First-principles data

HSE06+SOC predicts that a SiGe (Ge fraction 0.875)/Si heterostructure on Ge(001) has an electron barrier from the first layer into the second of -0.789 eV, a hole barrier from the first layer into the second of 0.446 eV, a computed first layer's gap of 0.811 eV and a computed second layer's gap of 0.469 eV.

r²SCAN predicts that Ba$_2$SrMg$_2$In$_2$ in R-3m, #166 has a wavelength (dip in reflectance) of 440 nm and a reflectance (dip in reflectance) of 50 %.

r²SCAN predicts that PtAuZn in Amm2, #38 has a colour CIELAB (L*) of 80, a colour CIELAB (a*) of 2, a colour CIELAB (b*) of 5 and a colour CIELAB (C*) of 6.

r²SCAN gives bismuth trioxide in P2$_1$/c, #14 a mean phonon frequency (Bi) of 105 cm-1 and a mean phonon frequency (O) of 358 cm-1.

Boltzmann equation in r2SCAN predicts that Na2Te4O9 in P-1 has a share of the lattice thermal conductivity that is tunnelling between modes at 300 K by the Boltzmann equation in r2SCAN of 33.15 %, a ratio of the best direction's lattice thermal conductivity to the worst's at 300 K by the Boltzmann equation in r2SCAN of 2.34, a lattice thermal conductivity in r2SCAN at 300 K in the worst direction of 0.81 W/(m K), a mean width of the phonons, as a share of their frequency, at 300 K by the Boltzmann equation in r2SCAN of 4.50 % and a mean lattice thermal conductivity at 300 K by the Boltzmann equation in r2SCAN of 1.26 W/(m K).

HSE gives AgF2 in Cmce a computed band gap of 2.65 eV. In the lab, AgF2 (alpha-AgF2, Pbca) shows a band gap of 2.2 eV (ceramic, spectroscopic ellipsometry).

r²SCAN predicts that BeMoN$_2$ in P6$_3$mc, #186 has a mean electron effective mass of 0.61 electron masses.

r2SCAN+rVV10 and r2SCAN predicts that 2H-WSe2 in P63/mmc has a strongest Raman line of 255 cm-1, a strongest Raman line percent of area of 73, a strongest Raman line efficiency of 2800 ×10⁻⁹ per cm per sr, a total Raman efficiency of 3900 ×10⁻⁹ per cm per sr and a mean electronic permittivity of 11.73.

HSE gives Ag$_7$Mg in Fmmm, #69 a lowest optical phonon at the zone centre (negative if imaginary) of 66.83 cm⁻¹.

PBEsol+DMFT at 600 K predicts that Mg$_3$CrTi$_2$N$_6$ in P2/c, #13 (double counting: following, bands: pbesol, kelvin: 600) has a magnetic ions' share of the states at the poorer edge of the gap by DMFT, taken as 0 if there is no gap or a wide band sets it of 0.00 %.

r²SCAN gives Sc6Te3Se2S in C2/m a shear modulus of 45.5 GPa, a Young's modulus of 114 GPa, a Poisson ratio of 0.25, a density of 5.20 g/cm³, a hydrostatic bulk modulus of 74.9 GPa and a universal anisotropy index of 0.40.

SevenNet-l3i5+D3(BJ) (machine-learned potential) predicts that Ca$_2$CdTeO$_6$ in R3, #146 has a lowest optical phonon at the zone centre (negative if imaginary) of 113.5 cm⁻¹.

HSE predicts that Al on Ga's site next to C on N's site in wurtzite GaN in P63mc has a binding energy (positive if they attract) (Al_Ga(0) + C_N(0) → Al_Ga–C_N(0)) of -0.21 eV and a binding energy (positive if they attract) (Al_Ga(0) + C_N(-1) → Al_Ga–C_N(-1)) of -0.25 eV.

r²SCAN predicts that C49 HfSi2 in Cmcm (at 16 GPa) has a density of states within about 0.2 eV of the Fermi level of 0.166 states/eV per atom.

r²SCAN predicts that a (001) slab of Hf$_3$SiO$_8$ in I-42m, #121 (terminated by 2 O, with 2 Hf beneath, from the bulk band edges) has a surface ionization energy of 8.10 eV.

HSE gives C$_{17}$H$_{13}$BrN$_4$O$_2$S in P-1, #2 a computed band gap of 3.46 eV.